Calculated properties

Experiment gives unstrained CuGaS2 (chalcopyrite, I-42d) a highest zone-centre phonon of 372 cm⁻¹ (Raman spectroscopy). chalcopyrite CuGaS2 (under uniaxial strain of -2% in the [110] direction) was studied in HISS+SOC (remark: without LO-TO splitting), where its top zone-centre optical mode equals 386 cm^-1.
LiTbO2(1 0 0) (space group Pnma, no. 62) (top layer O, then Li, from the bulk band edges) was studied in HSE06 (remark: 4f levels left out), where its surface ionization energy equals 7.02 eV.
Within r2SCAN, Y3Mg3PdPt2 (space group P-62m, no. 189) is found to have a Fermi-level DOS projected onto Y 4d orbitals (per eV per Y atom) of 1.44, a Fermi-level DOS projected onto Pd 4d orbitals (per eV per Pd atom) of 0.17 and a Fermi-level DOS projected onto Pt 5d orbitals (per eV per Pt atom) of 0.18.
Within r2SCAN, Fe2CoZnC (space group C2/m, no. 12) is found to have a ρλ product along the least favorable axis of 54.6 ×10⁻¹⁶ Ω m².
CeY3S6 (space group P21/m, no. 11) was studied in r2SCAN, where its average Bader volume per Ce atom equals 20.0 Å³, its average Bader volume per Y atom equals 14.5 Å³ and its average Bader volume per S atom equals 29.3 Å³.
When ZnO (P63mc) is measured, the band gap is 3.37 eV (300 K). rock-salt ZnO was studied in HSE06, where its calculated energy band gap equals 2.72 eV.
Within r2SCAN, Sr2RuInN (space group P4/mmm) is found to have a C11 of 115 GPa, a C12 of 7.3 GPa, a C13 of 41.3 GPa, a C33 of 290 GPa, a C44 of 42.6 GPa and a C66 of 8.5 GPa.
Ge4Te3Se (space group P2/c, no. 13) was studied in r2SCAN+rVV10, where its ρ_calc equals 6.04 g/cc, its E_hull (compound itself excluded from the hull) equals 60 meV per atom and its atomization energy per atom equals 3.36 eV per atom.
Within r2SCAN, ZrTaPd4 (space group Cmmm, no. 65) is found to have a number of 4d electrons per zirconium atom in filled states of 2.9, a normalized first moment of the occupied Zr 4d projected density of states about EF of -2.81 eV, a number of 5d electrons per tantalum atom in filled states of 3.7, a normalized first moment of the occupied Ta 5d projected density of states about EF of -2.72 eV, a number of 4d electrons per palladium atom in filled states of 9.2 and a normalized first moment of the occupied Pd 4d projected density of states about EF of -3.40 eV.
Within r2SCAN, dilute-limit S incorporation in Fe4Pt (space group I4/m, no. 87) (remark: it replaces Fe) is found to have a heat of solution ΔH_sol at the solubility limit of 1.84 eV and a relaxation volume ΔV_rel of 3.2 Å³ per solute atom.
C12H10Br2N2Zn (space group P-1, no. 2) was studied in r2SCAN+rVV10, where its ⟨q_Bader⟩(N) equals -1.36 e, its ⟨q_Bader⟩(H) equals 0.09 e, its ⟨q_Bader⟩(Zn) equals 1.12 e, its ⟨q_Bader⟩(C) equals 0.17 e and its ⟨q_Bader⟩(Br) equals -0.64 e.
Within r2SCAN, VRh4Cu3 (space group C2/m) is found to have a net magnetic moment μ of 0.00 Bohr magnetons per atom.
Within vdW-DF-cx, half-Heusler MgPtSb (space group F-43m, no. 216) is found to have an average volume per atom of 20.8 Å³ per atom.
Sm2Co(SO4)2(TeO3)2 (space group P-1, no. 2) was studied in r2SCAN+U, where its number of 5d electrons per samarium atom in filled states equals 1.1, its centroid of the occupied Sm 5d PDOS (E_VBM = 0) equals -4.06 eV, its number of 3d electrons per cobalt atom in filled states equals 7.2, its centroid of the occupied Co 3d PDOS (E_VBM = 0) equals -2.26 eV, its number of 5s electrons per tellurium atom in filled states equals 1.3 and its centroid of the occupied Te 5s PDOS (E_VBM = 0) equals -8.34 eV.
Within r2SCAN with spin–orbit coupling, Al2GeTe4 (space group I-4) (remark: The undoped crystal's own electrons and holes change the coefficient by 10 μV/K or more up to 10¹⁸ per cm³ at 600 K and up to 10¹⁹ at 900 K, and the second set's often at heavier doping and lower temperature too. Those values hang on the gap, and on giving electrons and holes the same relaxation time. r2SCAN usually makes a gap too narrow. HSE06 gives these bands a gap of 0.88 eV) is found to have an undoped a-axis Seebeck coefficient at 600 K of 87 uV/K, an undoped a-axis Seebeck coefficient at 900 K of 54 uV/K, a Sc (undoped, 300 K) of 177 uV/K, a Sc (undoped, 600 K) of 76 uV/K and a Sc (undoped, 900 K) of 53 uV/K.
Within r2SCAN with HSE06 band edges, V_{W} in Fr2ZrW3O12 (space group C2, no. 5) (2b site (0, 0.48, 0.5)) (remark: further charges may be stable) is found to have a zero-phonon energy for electron capture at a centre of charge +1 of 2.29 eV, a Franck–Condon shift for electron capture at charge +1 of 1.51 eV, a free-to-bound emission peak (radiative electron capture, initial q = +1) of 0.78 eV and a full width at half maximum of the emission band at 300 K for electron capture at charge +1 of 0.76 eV.